DFT results

Crystal; Symmetry; observed; Method; Atomic volume [Å³ per atom]
tetragonal LaCuSb2; P4/nmm; -; DFT-r2SCAN; 25
Na4ZnPCl3; P63/mmc; -; DFT-r2SCAN; 21
CeMgGa; P-62m; volume = 24.79 Å³/atom (diffraction); DFT-r2SCAN; 25
BaSbO3; R-3; -; DFT-r2SCAN; 15
tetragonal Cr2TaO6; P4_2/mnm; -; r2SCAN+U+rVV10; 10
orthorhombic ordered SnTe0.5Se0.5; Pmn2_1; -; r2SCAN+rVV10; 30
LaScO3; P-6m2; LaScO3 (Pnma): volume = 13.31 Å³/atom (diffraction); DFT-PBEsol; 18
orthorhombic FeSbAs; Pmn2_1; -; DFT-r2SCAN; 18